DFT results

Task: estimate the hybrid DFT (HSE06) result for gallium arsenate (GaAsO₄) (I4̄, no. 82).
Answer: calculated least direct gap 6.03 eV

Q: What does GW (G0W0@PBE) give for ordered Sc₀.₂₅Ga₀.₂₅Al₀.₅N (P4̄2m, no. 111) (under biaxial strain of +3.6% in the (001) plane)?
A: The calculated smallest direct gap is 4.258 eV.

Task: estimate the DFT (PBEsol) result for a neutral nickel-on-sulfur antisite defect (NiS) in nickel cobalt sulfide (NiCo₂S₄) (I4₁/amd, no. 141) (28-atom supercell).
Answer: mean outward shift of the defect site's first shell of neighbours 0.120 Å and largest shift of a host atom 0.223 Å

Q: What does PET-OMat-S (machine-learned potential) give for alpha-aluminum (at p = 6 GPa)?
A: The volume is 15.4 Å³ per atom.
In the lab, Al (Fm-3m) at ambient pressure shows a volume of 16.41 Å³/atom (diffraction).